First-principles data

| crystal | symmetry | method | result | measured |
|---|---|---|---|---|
| ilmenite-type cobalt(II) titanate | - | HSEsol | spin magnetic moment μ<sub>S</sub> on the cobalt atom 2.58 Bohr magnetons | ordered moment 3.08 μB (ilmenite, for Co, 1.5 K, neutron powder diffraction) |
| NpAg<sub>3</sub>F<sub>8</sub> | I4/mmm | r2SCAN+U | magnetic moment per atom 0.17 Bohr magnetons per atom | - |
| Be3Sb2P4 | R-3m | r2SCAN+rVV10 | volume per atom 17.6 A^3/atom | - |
| Sc<sub>8</sub>C<sub>3</sub>N | R-3m | r²SCAN | highest phonon energy ħω_max 76 meV | - |